Calculated properties

When rutile GeO2 in P42/mnm (-1.2% biaxial strain in the (001) plane) is calculated with rigid-ion Morse (force field), the minimum optical phonon frequency ω_min at the Γ point (imaginary modes negative) is 216.7 cm⁻¹.
When SnS2 (P-3m1) is measured, the band gap is 2.2 eV (n-type). We ran LDA on 2H-stannic sulfide (pressure: 1.5 GPa) and found that its computed bandgap energy is 0.82 eV.
When K3PdC2F in No. 123 is calculated with r2SCAN+rVV10 with independent particles and HSE06's gap, the high-frequency dielectric constant ε∞ in the independent-particle approximation is 4.65, the spread in the absorption edge across light polarizations is 0.95 eV and the photovoltaic efficiency limit for an absorber thickness of 500 nm is 17.9 %.
When Ni2FeGe in No. 225 is calculated with r²SCAN, the bulk modulus is 192 GPa.
When IrCo3 in No. 65 is calculated with GGA-PBE, the density of states N(E) averaged over approximately EF ± 0.2 eV is 1.347 states/eV per atom, the average Fermi velocity is 2.952 10⁵ m/s, the spin polarization near EF is -46.80 % and the largest atomic spin magnetic moment is 1.852 Bohr magnetons.
When Cs2CaVF6 in No. 225 is calculated with r2SCAN+U, the crystal density is 4.62 g/cm³ and the energy above the convex hull of competing phases is -10 meV atom⁻¹.
In the lab, Ba0.5Sr0.5TiO3 (alloy, Pm-3m) shows an electronic permittivity of 5.48 (298 K, square of refractive index, film deposited at 50% OMR, refractive index squared). When BaSrTi2O6 (BST 50/50) in No. 160 is calculated with r²SCAN, the high-frequency dielectric constant ε∞ is 5.38, the lowest zone-centre optical mode frequency is 102 cm⁻¹, the ω_max(Γ) with LO–TO splitting is 805 cm⁻¹ and the mean polar phonon frequency is 153 cm⁻¹.
When BaPtHg in No. 194 is calculated with r2SCAN+rVV10, the rigidity modulus is 14 GPa and the tensile modulus is 39 GPa.
As measured, LiCrTe2 (P-3m1) has an ordered moment of 3.09 μB (for Cr, 1.8 K, neutron powder diffraction). We ran r²SCAN on LiCrTe2 in No. 141 and found that its largest local moment is 3.36 Bohr magnetons, its saturation magnetization is 0.38 T, its abs(P(EF)) is 55 % and its energetic preference for ferromagnetism over the lowest-lying alternative ordering is 23 meV per magnetic atom.
When MAX-phase Ti2AlN is calculated with GGA-PBE, the average volume per atom is 13.2 A^3/atom.
When Bi2TeO6 in No. 64 is calculated with r2SCAN+D4 (remark: without LO-TO splitting), the maximum zone-center phonon frequency (no LO-TO splitting) is 823 cm⁻¹.
When CrOF in No. 59 is calculated with r2SCAN+U+rVV10, the exfoliation energy is 26.6 meV/Å² and the exfoliation energy per unit area without the van der Waals term is 8.8 meV/Å².
When SrPb in No. 63 is calculated with r2SCAN+rVV10, the crystal density is 6.84 g/cm³, the energy above the convex hull of competing phases is -62 meV atom⁻¹, the cohesive energy is 3.24 eV atom⁻¹ and the DOS at the Fermi level is 0.34 per eV per atom.
We ran phonons alone in PBEsol, at 300 K on rock-salt scandium monobismuthide and found that its electron mean free path at 300 K is 23.7 nm.
When PbMoTeO6 in No. 113 is calculated with r²SCAN, the formation enthalpy is -1.59 eV atom⁻¹.
When Na5Pu3O12 in No. 174 is calculated with PET-OMat, harmonic, on a structure that the potential relaxed and DFT didn't, the minimum optical mode frequency at Γ from a machine-learning force field (MLFF, imaginary modes negative) is -65 cm⁻¹, the maximum phonon frequency at Γ from a machine-learned interatomic potential (no NAC) is 743 cm⁻¹, the lowest vibrational wavenumber among modes that double the unit cell (machine-learned force field, negative when imaginary) is -65 cm⁻¹, the largest imaginary phonon frequency from a machine-learning potential (given as negative, 0 if none) is -65 cm⁻¹ and the phonon ω_max (MLIP) is 756 cm⁻¹.
When Fe2OCl4 in No. 36 is calculated with r2SCAN+U+rVV10, the largest local moment is 3.55 Bohr magnetons, the saturation magnetization is 0.00 T and the energetic preference for ferromagnetism over the lowest-lying alternative ordering is -271 meV per magnetic atom.
We ran r2SCAN+rVV10 on PbCl6 in No. 123 and found that its magnetic moment is 0.00 μ_B/atom.
We ran r²SCAN on BaRu2C2 in I4/mmm and found that its crystal density is 7.36 g/cm³, its cohesive energy is 5.92 eV atom⁻¹ and its DOS at the Fermi level is 0.45 per eV per atom.
When Ca3BN4 in No. 123 is calculated with r²SCAN, the crystal density is 2.75 g/cm³, the cohesive energy is 5.06 eV atom⁻¹ and the DOS at the Fermi level is 0.26 per eV per atom.
When Pt3In4 in P4/mmm is calculated with r²SCAN, the average volume per atom is 19.5 A^3/atom.
We ran GGA-PBE on AuCu3-type YIn3 in Pm-3m (remark: without LO-TO splitting) and found that its maximum zone-center phonon frequency (no LO-TO splitting) is 158 cm⁻¹.
When KPd2Si2 in No. 139 is calculated with GGA-PBE, the crystal density is 5.32 g/cm³, the energy above the convex hull of competing phases is 121 meV atom⁻¹, the cohesive energy is 3.84 eV atom⁻¹ and the DOS at the Fermi level is 0.44 per eV per atom.
We ran r²SCAN on NaLiSe in No. 216 and found that its formation energy referenced to the Fm-3m phases of Li2Se and Na2Se is 56.38 meV atom⁻¹.